TaNbVRh (#99) | DFT (r2SCAN) | computed band gap with spin-orbit coupling: 0.00 eV
FrBa<sub>2</sub>Co<sub>2</sub>F<sub>9</sub> (#160) | r2SCAN+U | computed least direct gap: 4.07 eV | computed band gap with spin-orbit coupling: 4.02 eV
Mg(H<sub>2</sub>PO<sub>4</sub>)<sub>2</sub>·4H<sub>2</sub>O (#2) | r2SCAN+rVV10 | distance to the next valence band: 0.01 eV
La2MgAu3Sn4 (P-4m2) | DFT (r2SCAN) | interband ε2 (3 eV): 16 | interband ε2 (5 eV): 6.5
ScHfZr<sub>2</sub> (#160) | DFT (r2SCAN) | states at the Fermi level per eV per atom of its element (Sc 3d): 0.76 | states at the Fermi level per eV per atom of its element (Hf 5d): 0.81 | states at the Fermi level per eV per atom of its element (Zr 4d): 1.10
C<sub>17</sub>H<sub>17</sub>N<sub>3</sub>O<sub>3</sub> (#2) | r2SCAN+rVV10 shifted to the HSE06 gap | refractive index at 589 nm (at 19° from a): 1.69 | refractive index at 589 nm (at 19° from b): 1.84 | refractive index at 589 nm (at 29° from c): 2.00
Rb<sub>2</sub>NaP (#194) | r2SCAN+rVV10 | rms displacement along one axis at 0 K (Rb): 0.057 Å | rms displacement along one axis at 0 K (Na): 0.077 Å | rms displacement along one axis at 0 K (P): 0.063 Å
hcp Zn (#194) | OFR2, Reuss's bound, as under hydrostatic pressure | bulk modulus: 62 GPa; vs expt.: bulk modulus = 69.4 GPa
Ba<sub>2</sub>YAg<sub>5</sub>S<sub>6</sub> (#12), p-type conduction | HSE06 + spin-orbit coupling | Seebeck coefficient at 300 K (doping 1e+18 per cm³): 490 μV/K | Seebeck coefficient at 300 K (doping 1e+19 per cm³): 295 μV/K | Seebeck coefficient at 300 K (doping 1e+20 per cm³): 124 μV/K | Seebeck coefficient at 300 K (doping 1e+21 per cm³): 43 μV/K
Zr2Cu (I4/mcm) | DFT (r2SCAN) | colour CIELAB (L*): 82 | colour CIELAB (a*): 2 | colour CIELAB (b*): 6 | colour CIELAB (C*): 6
C<sub>19</sub>H<sub>18</sub>N<sub>2</sub>O (#9) | r2SCAN + spin-orbit coupling | valence spin splitting: 0.00 meV | conduction spin splitting: 0.00 meV
C<sub>14</sub>H<sub>11</sub>NO<sub>2</sub> (#2) | r2SCAN+rVV10 | energy above hull: 227 meV/atom | cohesive energy: 5.25 eV/atom | density: 1.44 g/cm³
La<sub>2</sub>Zn<sub>2</sub>SbAsO<sub>2</sub> (#99), at 300 K | DFT (r2SCAN) | lattice thermal conductivity (a): 5.5 W/(m K) | lattice thermal conductivity (b): 5.5 W/(m K) | lattice thermal conductivity (c): 2.2 W/(m K)
Cs2CoO3 (Cmce) | hybrid DFT (HSE06) | computed least direct gap: 3.09 eV
MgTaV<sub>2</sub>O<sub>6</sub> (#1) | r2SCAN+U (remark: the magnetic order is undecided) | net moment: 0.0 μB/atom
MnCo<sub>2</sub>Ge (#225), -3% biaxial strain in the (001) plane | hybrid DFT (HSE06) | computed band gap: 0.0 eV; vs expt.: unstrained MnCo2Ge (L21 Heusler, Fm-3m): band gap = 0 eV (metallic, no gap)